Calculated properties

According to DFT (PBEsol), Fe2Co2Pt5Au3 (Cm) has an average DOS within approximately ±0.4 eV of the Fermi level of 0.859 states/eV per atom, a spin polarization near the Fermi level of -50.75 % and a largest atomic spin magnetic moment of 3.104 Bohr magnetons.
According to HSE06 hybrid DFT, orthorhombic Nd₂La₂O₄Se₃ (Amm2, #38) (remark: 4f levels left out) has a calculated energy gap of 2.16 eV.
According to r2SCAN meta-GGA, half-Heusler NiDySb has a vib. free energy (50 K) of 25 meV/atom, a vib. free energy (100 K) of 21 meV/atom, a vib. free energy (200 K) of 0.0 meV/atom, a vib. free energy (298 K) of -33 meV/atom, a vib. free energy (600 K) of -178 meV/atom and a vib. free energy (1000 K) of -429 meV/atom.
According to r2SCAN meta-GGA, a rhombohedral Ti₅In₂N₃(011̄5) slab (R3̄m, #166) has a workfunction of 3.81 eV.
At the r2SCAN+rVV10 level, rhombohedral Ag₃CaTe₃ (R3̄, #148) shows a plasma frequency ωp of 2.52 eV, a r.m.s. Fermi speed of 3.76 ×10⁵ m/s, a figure of merit ρ0λ of 31.8 ×10⁻¹⁶ Ω m², a lowest Drude plasma frequency of 2.45 eV, a maximum plasma frequency of 2.67 eV and a product of bulk resistivity and mean free path (ρ0λ) along the optimal axis of 28.9 ×10⁻¹⁶ Ω m².
At the r2SCAN meta-GGA level, orthorhombic GaIn₂BaGe (Imm2, #44) shows a Ba 5p PDOS per atom integrated over occupied states of 5.9, a centroid of the occupied Ba 5p PDOS (EF = 0) of -14.40 eV, an In 5s PDOS per atom integrated over occupied states of 1.1, a centroid of the occupied In 5s PDOS (EF = 0) of -6.06 eV, an In 5p PDOS per atom integrated over occupied states of 2.2 and a centroid of the occupied In 5p PDOS (EF = 0) of -3.47 eV.
At the r2SCAN shifted to the HSE06 gap level, tetragonal NdCsF₄ (P4/mmm, #123) shows a refractive index perpendicular to the c axis at 589 nm of 1.54 and a refractive index n in the crystallographic c direction at λ = 589 nm of 1.52.
At the HSE06 hybrid DFT level, tetragonal Cr₂Ra₂OSe₂F₂ (I4/mmm, #139) shows a calculated minimum direct band gap of 1.52 eV.
According to r2SCAN meta-GGA, orthorhombic PbPdNa (Fmmm, #69) has a D(EF) of 0.40 per eV per atom.
At the r2SCAN meta-GGA level, CsLi2BS3 (Pnma) shows a me* along b of 0.74 m_e, an effective mass of electrons along the crystallographic c axis of 1.8 m_e and an electron m* (∥ a) of 2.2 m_e.
At the r2SCAN meta-GGA level, B1 lithium bromide shows a Pugh ratio (K/G) of 1.51, a speed of sound (longitudinal) of 3.87 km/s, a transverse elastic wave velocity vt of 2.30 km/s, a Debye-averaged speed of sound of 2.55 km/s, a Debye temperature (ΘD) of 277 K and a lower limit of lattice thermal conductivity of 0.63 W/(m·K). Experiment gives it a longitudinal speed of sound of 3.624 km/s (rock salt, 295 K, Hill average of single-crystal elastic constants, ultrasonic pulse), a transverse speed of sound of 2.059 km/s (rock salt, 300 K, Hill average of single-crystal elastic constants, ultrasonic pulse) and a Debye temperature of 244 K (300 K, from elastic constants, elastic origin inferred).
At the r2SCAN meta-GGA level, Sr4Rh3C5 (C2/m) shows a C_abs/V of a small sphere in water (400–700 nm) of 20 μm²/μm³ and a C_abs/V of a small sphere in water (700–1350 nm) of 8.4 μm²/μm³.
According to HSE06 hybrid DFT, neutral V_Ta in tetragonal Co₄TaYB₄ (P4/mmm, #123) (40-atom host supercell) has an average DOS within approximately ±0.4 eV of the Fermi level of 0.303 states/eV per atom.
At the r2SCAN meta-GGA level, tetragonal Au₂ScLa₂ (P4/mbm, #127) shows an average Bader volume of La of 23.8 Å3, an average Bader volume of Sc of 21.7 Å3 and an average Bader volume of Au of 32.8 Å3.
At the r2SCAN+rVV10 with HSE06 band edges level, tetragonal CuGaTe₂(110) covered by cubic GaSb(110) (remark: this method missed its lab check) shows a CBM of GaSb relative to CuGaTe₂ of -0.17 eV.
At the G0W0 from r2SCAN level, monoclinic HgMg₂Se₃ (Cc, #9) shows a hole complexity factor (G0W0) of 1.4, a G0W0 hole effective mass along the lightest direction of 0.63 m_e, a G0W0 hole effective mass along the heaviest direction of 2.56 m_e, an assured Fermi surface complexity factor for holes from G0W0 of 1.4 and an assured m*_DOS,h (G₀W₀) of 1.39 m_e.
According to r2SCAN meta-GGA, D022 Mn₃Ge has an elastic shear modulus of 83.6 GPa, an elastic modulus of 204 GPa, a Poisson's ratio σ of 0.22, a crystallographic density Dx of 7.68 g/cm^3, an incompressibility K of 120 GPa and a universal anisotropy factor AU of 0.73. In experiments on Mn3Ge (hexagonal kagome, antiferromagnetic, P63/mmc), the bulk modulus is 65.9 GPa (single crystal, 300 K, resonant ultrasound spectroscopy).
According to DFT-LDA, Zn2Si2As3Sb (C2) has a cell volume per atom of 22.4 Å^3/atom.
At the SevenNet-l3i5 (machine-learned potential) level, trigonal CuAgPd (P3m1, #156) shows an enthalpy of formation of 0.01 eV per atom.
According to GW (G0W0 from r2SCAN), monoclinic Mg(H₂PO₄)₂·2H₂O (P2₁/c, #14) has a calculated minimum direct band gap of 9.62 eV, a quasiparticle renormalization factor Z at the VBM of 0.82 and a Z(CBM) of 0.88.
According to r2SCAN+U, monoclinic WSi₂O₆ (C2/c, #15) has a crystallographic density Dx of 5.02 g/cm^3 and a signed distance to the hull of all other phases (positive above) of 84 meV/atom.
According to DFT-LDA, rhombohedral KNbO3 (R3m) has a cell volume per atom of 12.4 Å^3/atom. Measurements on KNbO3 (P4mm) find a volume of 12.98 Å³/atom (diffraction).
At the r2SCAN meta-GGA level, orthorhombic AlCa (Pmmn, #59) shows an enthalpy of formation of -0.29 eV per atom.
According to vdW-DF3-opt2, orthorhombic C₅H₅Br₂N (Pca2₁, #29) (under 6 GPa) has a cell volume per atom of 10.3 Å^3/atom. In the lab, C5H5Br2N (Pca21) at ambient pressure shows a volume of 13.59 Å³/atom (293 K, diffraction).
At the r2SCAN meta-GGA level, monoclinic Al₂Zn₄Mg₃ (C2/m, #12) shows a real relative permittivity (n² − k²) at 633 nm of -28 and an imaginary part of the dielectric function at 633 nm of 39.
At the r2SCAN meta-GGA level, hexagonal Ga₃Hf₁₀Sb₃ (P6̄2m, #189) shows a Bader partial charge averaged over Hf sites of 1.03 e, a Bader partial charge averaged over Ga sites of -1.62 e and a Bader partial charge averaged over Sb sites of -1.81 e.
At the r2SCAN+rVV10 level, orthorhombic ZrSiTe₄ (Cmc2₁, #36) (absolute temperature 300 K) shows a median vg of heat-carrying phonons along the κ_max direction of 1.5 km/s and a median lifetime of the phonons responsible for heat conduction along the easiest heat-flow direction of 24 ps.
According to DFT (PBEsol), a neutral Hf vacancy in YHfSb (P4/nmm) (24-atom cell) has an average DOS within approximately ±0.4 eV of the Fermi level of 0.791 states/eV per atom.
At the r2SCAN meta-GGA level, trigonal RuSrTeO₆ (P312, #149) shows a magnetization M of 0.00 Bohr magnetons per atom.
At the r2SCAN meta-GGA level, ScMoB4 (P6/mmm) shows a D(EF) of 0.31 per eV per atom.
According to PET-OMat-S (machine-learned potential), hexagonal Au₂Ca (P6/mmm, #191) has an arithmetic mean of the Voigt and Reuss shear moduli of 14.01 GPa, a Hill Young's modulus EH of 38.82 GPa, an elastic stiffness c11 of 110.5 GPa, an elastic stiffness c12 of 97.13 GPa, an elastic stiffness c13 of 25.26 GPa and an elastic stiffness c33 of 58.48 GPa.
According to r2SCAN meta-GGA, Ti3NiIr2Ga3 (P-62m) (remark: metallic, and in good metals electrons carry most of the heat) has a Pugh ratio (K/G) of 1.95, a speed of sound (longitudinal) of 5.60 km/s, a transverse elastic wave velocity vt of 3.09 km/s, a Debye-averaged speed of sound of 3.44 km/s, a Debye temperature (ΘD) of 420 K and a lower limit of lattice thermal conductivity of 1.1 W/(m·K).